Computed values

We ran PET-OMat-S+D3(BJ) (machine-learned potential) on CGe2Si5 (I-42m) and found that its volume is 17 Å³ per atom.
We ran HSE06 hybrid DFT on TaRhFe (P63/mmc) and found that its volume is 14 Å³ per atom.
When orthorhombic calcium protactinium molybdenum oxide CaPa$_{2}$MoO$_{8}$ (Cmmm, orthorhombic) is calculated with r2SCAN meta-GGA, the volume is 14 Å³ per atom.
When orthorhombic yttrium germanide YGe$_{3}$ (Cmcm, orthorhombic) is calculated with N12, the volume is 20 Å³ per atom.
We ran r2SCAN meta-GGA on rhombohedral ordered Ta$_{0.8}$Nb$_{0.2}$C (R-3m, rhombohedral) and found that its volume is 11 Å³ per atom.
When orthorhombic La$_{5}$P$_{4}$S (Immm, orthorhombic) is calculated with PET-OMat-S (machine-learned potential), the volume is 27 Å³ per atom.
We ran MACE-MPA-0+D3(BJ) (machine-learned potential) on CaVZnF6 (P312) and found that its volume is 14 Å³ per atom.
We ran r²SCAN+U on orthorhombic W$_{4}$O$_{10}$(PO$_{4}$) (P2$_{1}$2$_{1}$2$_{1}$, orthorhombic) and found that its volume is 14 Å³ per atom. Experimentally, it has a volume of 13.56 Å³/atom (diffraction).
We ran r2SCAN meta-GGA on cubic rubidium calcium hydride RbCaH$_{3}$ (Pm-3m, cubic) (+2.4% biaxial strain in the (001) plane) and found that its volume is 19 Å³ per atom. In experiments on unstrained RbCaH3 (Pm-3m), the volume is 18.80 Å³/atom (diffraction).
We ran r2SCAN meta-GGA on cubic Fe$_{2}$CoPd intermetallic (Fm-3m, cubic) and found that its volume is 13 Å³ per atom.
When triclinic C$_{4}$H$_{18}$Cl$_{2}$CuN$_{10}$O$_{2}$ (P-1, triclinic) is calculated with r²SCAN+rVV10, the volume is 9 Å³ per atom. As measured, it has a volume of 9.74 Å³/atom (diffraction).
When monoclinic gallium niobium oxide GaNbO$_{4}$ (C2/m, monoclinic) is calculated with HSE06 hybrid DFT, the volume is 12 Å³ per atom. In experiments on GaNbO4 (C2), the volume is 12.59 Å³/atom (diffraction).
When tetragonal ordered Si$_{0.5}$Sn$_{0.25}$Ge$_{0.25}$ (P-4m2, tetragonal) (1 + 1 superlattice) is calculated with MACE-MPA-0 (machine-learned potential), the volume is 25 Å³ per atom.
We ran GGA-PBEsol on Na4Se3S (P3m1) and found that its volume is 24 Å³ per atom.
We ran GGA-PBEsol on tetragonal WFeIr$_{2}$ intermetallic (P4/mmm, tetragonal) and found that its volume is 13 Å³ per atom.
We ran MS-PBEl on hexagonal TaRhPt intermetallic (P6$_{3}$/mmc, hexagonal) and found that its volume is 16 Å³ per atom.